Rh2IrZn5 in No. 139 / r²SCAN (remark: metallic, and in good metals electrons carry most of the heat) / Pugh's ratio B/G 2.55 / longitudinal sound velocity vL 5.01 km/s / shear wave velocity 2.54 km/s / vm 2.85 km/s / Debye temperature (ΘD) 357 K / κph,min 1.0 W/(m K)
SrB2S4 in P21/c, Cl on S's site, site 4e at 0.27 0.01 0.86 / r²SCAN with HSE06 band edges (remark: further charges may be stable) / E_ZPL (hole capture, initial charge -1) 1.99 eV / reorganisation energy λ for hole capture by a centre of charge -1 1.21 eV / mean phonon energy ħω for hole capture at q = -1 41 meV / classical nonradiative hole-trapping barrier (defect charge -1 before capture) 0.13 eV / luminescence band maximum for radiative capture of a hole by the defect with charge -1 0.79 eV / free-to-bound emission linewidth at 300 K (hole capture in charge state -1) 0.64 eV
Ni2Te3O8 in No. 15 / r²SCAN+U / root-mean-square displacement of oxygen atoms along a at 298 K 0.097 Å / rms vibrational amplitude of O in the b direction at 298 K 0.099 Å / square root of the c-axis mean-square displacement (MSD) of O at 298 K 0.089 Å
Cr2AmF12 in No. 2 / r²SCAN+U+rVV10 / saturation magnetization 0.54 T
wurtzite AlSb in P63mc, interstitial Sb / HSE06 / trap level Et − Ev (+1/0) 0.38 eV / trap depth Ec − Et (+1/0) 1.26 eV / trap level Et − Ev (0/-1) 0.89 eV / trap depth Ec − Et (0/-1) 0.75 eV
Li2AgBi3Se6 in C2/m / r²SCAN / convex hull distance ΔE_hull 0.0 meV per atom / cohesive energy of the solid 2.99 eV atom⁻¹ / ρ_calc 6.89 g/cm^3 / formation energy E_f calculated with spin–orbit coupling (SOC) -0.581 eV atom⁻¹
Sc4SbTe3 in No. 25 / r²SCAN / heat of formation -1.33 eV atom⁻¹
Sn0.09375Ge0.90625/GaAs heterostructure, strained to GaAs (110) / HSE06 + spin-orbit coupling / valence-band edge of Sn0.09375Ge0.90625 above that of GaAs 0.793 eV / theoretical band gap Eg of Sn0.09375Ge0.90625 0.366 eV / theoretical band gap Eg of GaAs 1.304 eV
Lu2Si2O7 in Fd-3m / vdW-DF2 / theoretical min. direct gap 5.065 eV; vs experimental value: Lu2Si2O7 (C2/m): optical gap = 7.15 eV (10 K, exciton peak in synchrotron VUV luminescence excitation)
Ti4MoN4 in No. 87, (310) surface plane / r²SCAN / surface energy per unit area 1.78 J/m2
beta-zirconium chloronitride / r²SCAN+rVV10 / theoretical smallest valence-to-conduction band separation at the same k-point 2.44 eV; vs experimental value: smallest direct gap = 3.4 eV (at an unstated temperature, by optical absorption)
V4InSnC2 in No. 187 / r²SCAN / Drude plasma frequency 3.14 eV / rms Fermi velocity ⟨v_F²⟩^(1/2) 2.75 ×10⁵ m/s / interconnect figure of merit ρλ 15.1 ×10⁻¹⁶ Ω m² / minimum unscreened plasma frequency 1.94 eV / largest principal value of ωp 3.59 eV / figure of merit ρλ along the optimal transport axis 11.9 ×10⁻¹⁶ Ω m²
C2H12GaN2O11P3 in No. 9 / r²SCAN+rVV10 / elastic stiffness C11 86.5 GPa / elastic stiffness C12 26.3 GPa / elastic stiffness C13 35.3 GPa / elastic stiffness C22 80.0 GPa / elastic stiffness C23 35.0 GPa / elastic stiffness C33 104 GPa
tetragonal yttrium dicarbide in No. 139 / r²SCAN / reflectivity for light of wavelength 450 nm 79 % / reflectivity for light of wavelength 550 nm 92 % / reflectivity for light of wavelength 633 nm 94 % / reflectivity for light of wavelength 650 nm 94 %
Hg4SiO4 in P1 / r²SCAN+rVV10 / theoretical bandgap energy 1.01 eV
cristobalite-type BAsO4 in I-4 / r²SCAN / lowest optical phonon frequency at Γ (imaginary shown as negative) 214.4 cm-1 / average lattice thermal conductivity at 300 K 40.71 W/(m K) / lattice thermal conductivity perpendicular to the c axis at 300 K 41.99 W/(m K) / κph ∥ c at 300 K 38.13 W/(m K) / isotropic average of the lattice thermal conductivity tensor at 300 K in the absence of isotopic disorder 40.82 W/(m K)